Crystal	Symmetry	System	Method	Remark	Result	measured
Ga2S3 (gallium(III) sulfide)	Imm2, #44	-	PBEsol	-	volume 21.2 Å³/atom	Ga2S3 (Cc): volume = 21.34 Å³/atom (294 K, diffraction)
Co2CrGaO6	R3, #146	+1.6% (0001) biaxial strain	HSE03	-	net moment 0.30 μB/atom	-
Ta3Nb4Au	Pmmm	-	r²SCAN	-	interband ε2 (0.5 eV) 140; interband ε2 (0.75 eV) 88; interband ε2 (1 eV) 52; interband ε2 (1.25 eV) 36; interband ε2 (1.5 eV) 28; interband ε2 (2 eV) 20	-
B3As2Sb	I-4m2	+1% biaxial strain in the (001) plane	OFR2	-	calculated band gap 0.81 eV	-
AgTe	Pnma, #62	-	optB88-vdW	it relaxed far from the starting structure	volume 26.9 Å³/atom	volume = 25.74 Å³/atom (diffraction)
NH4CuPO4·H2O	P21/c, #14	-	r2SCAN+U+rVV10	-	magnetisation 0.050 T	-
ordered MgIn2.5Ga0.5	Cmcm, #63	-	r²SCAN	-	unscreened plasma energy of free electrons 6.67 eV; least unscreened plasma energy over polarisations 6.19 eV; lowest plasmon 11.48 eV; plasmonic quality −ε1/ε2 at 633 nm 1.8; sunlight absorbed by an opaque piece 13 %; daylight through a 10 nm film 13 %	-
K3Zn2NiF9	P-3m1	-	HSE06	-	calculated least direct gap 6.35 eV	-